Within hybrid DFT (HSE06), tetragonal rubidium lanthanum copper fluoride RbLaCu2F8 (space group I422) is found to have a sizes of the largest moments within atomic spheres (Cu) of 0.81 μB.

Within DFT (r2SCAN), tin-site lead (next to 1 Ge, 1 Si and 2 Sn) in triclinic Sn3Ge5Si6 (space group P1) (1 in 6) is found to have a lattice constant a of 4.058 Å, a lattice constant b of 7.052 Å, a lattice constant c of 12.25 Å, a mean distance from the doped site to its 4 nearest neighbours of 2.710 Å and a change in volume per atom of 0.486 %.

rhombohedral COTe (space group R3m) (+2% uniaxial strain along [11-20], other dimensions held) was studied in SCAN0, where its calculated smallest direct gap equals 5.032 eV.

Measurements on GaSe (P-6m2) find a thermal conductivity of 16.2 W/(m K) (single crystal, in the basal plane, 300 K, read from curves of Guseinov & Rasulov 1966). orthorhombic gallium(II) selenide (space group Pnnm) was studied in DFT (r2SCAN), where its lowest optical phonon at the zone centre (negative if imaginary) equals 53.08 cm⁻¹, its mean lattice thermal conductivity at 300 K equals 6.510 W/(m K) and its mean lattice thermal conductivity at 300 K with a single isotope of each element equals 6.633 W/(m K).